First-principles data

[HSE06 hybrid DFT] monoclinic CaMo2O2(PO4)2 (space group C2/c): computed Eg (direct) = 1.72 eV
[HSE06 hybrid DFT] BaMg2As2 (space group I4/mmm): computed Eg (direct) = 1.76 eV, computed band gap with SOC = 1.12 eV
[HSE06 hybrid DFT] rhombohedral Rb2TlSbF6 (space group R3): computed Eg (direct) = 5.35 eV, computed band gap with SOC = 4.82 eV, computed min. direct gap (incl. SOC) = 5.02 eV
[HSE06 hybrid DFT] Er2Si2O7 (space group C2/m) (remark: 4f levels left out): computed Eg (direct) = 6.59 eV, computed band gap with SOC = 6.58 eV
[HSE06 hybrid DFT] monoclinic nickel metasilicate (space group C2/c): computed Eg (direct) = 4.92 eV
[HSE06 hybrid DFT] SrMnPu2N4 (space group Cmcm): computed Eg (direct) = 1.35 eV
[r2SCAN meta-GGA] CrO(SeO4) (space group P-1): computed Eg (direct) = 0.39 eV
[HSE06 hybrid DFT] tetragonal Ba2SrMoO6 (space group I4/m): computed Eg (direct) = 3.67 eV, computed band gap with SOC = 3.62 eV
[HSE06 hybrid DFT] monoclinic Ba6Te3Se2S (space group C2/m): computed Eg (direct) = 2.48 eV, computed band gap with SOC = 2.11 eV, computed min. direct gap (incl. SOC) = 2.30 eV
[HSE06 hybrid DFT] orthorhombic KTb2CuS4 (space group Cmcm) (remark: 4f levels left out): computed Eg (direct) = 2.04 eV
[HSEsol] monoclinic Tl2Nb3Br9 (space group C2/m): computed Eg (direct) = 1.55 eV, mass density = 5.73 g/cm^3, signed distance to the hull of all other phases (positive above) = -20 meV per atom
[HSE06 hybrid DFT] triclinic Cs2GeP4O13 (space group P-1): computed Eg (direct) = 6.55 eV, computed band gap with SOC = 6.53 eV
[HSE06 hybrid DFT] monoclinic BaIn2O4 (space group P21/c): computed Eg (direct) = 2.71 eV, computed band gap with SOC = 2.71 eV; vs lab value: band gap 2.8 eV (monoclinic, powder, diffuse reflectance)
[HSE06 hybrid DFT] phenakite-type lithium selenate: computed Eg (direct) = 6.33 eV, computed band gap with SOC = 6.27 eV
[r2SCAN+U] monoclinic BiCu2RuO6 (space group C2/c): computed Eg (direct) = 0.57 eV, computed band gap with SOC = 0.52 eV
[HSE06 hybrid DFT] KOH (space group Cmc21): computed Eg (direct) = 5.62 eV, computed band gap with SOC = 5.60 eV
[HSE06 hybrid DFT] monoclinic ordered AgGaTe1.5S0.5 (space group C2): computed Eg (direct) = 1.44 eV
[HSE06 hybrid DFT] inverse spinel zinc orthostannate (space group Imma): computed Eg (direct) = 2.86 eV, computed band gap with SOC = 2.86 eV
[r2SCAN+U] monoclinic LiCdPuO5 (space group C2/c): computed Eg (direct) = 1.69 eV, computed band gap with SOC = 1.35 eV
[HSE06 hybrid DFT] LaTeO4F (space group C2/m): computed Eg (direct) = 5.05 eV, computed band gap with SOC = 5.06 eV, computed min. direct gap (incl. SOC) = 5.06 eV
[HSE06 hybrid DFT] K2Cd(CO3)2 (space group R-3m): computed Eg (direct) = 4.60 eV, computed band gap with SOC = 4.60 eV
[HSE06 hybrid DFT] monoclinic Rb2NaPaSe4 (space group P2/m): computed Eg (direct) = 2.40 eV, computed band gap with SOC = 2.07 eV, computed min. direct gap (incl. SOC) = 2.18 eV
[B3LYP] Tm2CdS4 thiospinel, on the r2SCAN structure (remark: 4f levels left out): computed Eg (direct) = 2.50 eV; vs lab value: band gap 2.4 eV (spinel)
[CAM-B3LYP] zinc-blende ZnSe (space group F-43m), on the r2SCAN structure: computed Eg (direct) = 4.89 eV; vs lab value: band gap 2.7 eV (zincblende, 298 K)